First-principles data

* YGaBr in P-3m1: r2SCAN+rVV10 theoretical band gap 0.00 eV
* Ge₄P₃H₇ in R3, start: HSE06: GW (G0W0 from HSE06) theoretical band gap 4.84 eV
* RbZnSb in P4/nmm: DFT (r2SCAN) theoretical band gap 0.00 eV
* ferric arsenate (FeAsO₄) in Imma: r2SCAN+U theoretical band gap 2.23 eV
* TaO₂(ClO₂) in P2: r2SCAN+rVV10 theoretical band gap 2.03 eV
* CsRbAgF₆ in I-4m2: r2SCANh theoretical band gap 1.65 eV
* zinc telluride (ZnTe): HSE06@PBE theoretical band gap 2.20 eV; vs lab value: band gap 2.26 eV (bulk)
* wurtzite CdTe in P63mc: DFT (PBE) theoretical band gap 0.82 eV; vs lab value: CdTe (P63mc): band gap 1.47 eV (film, UV-Vis absorption)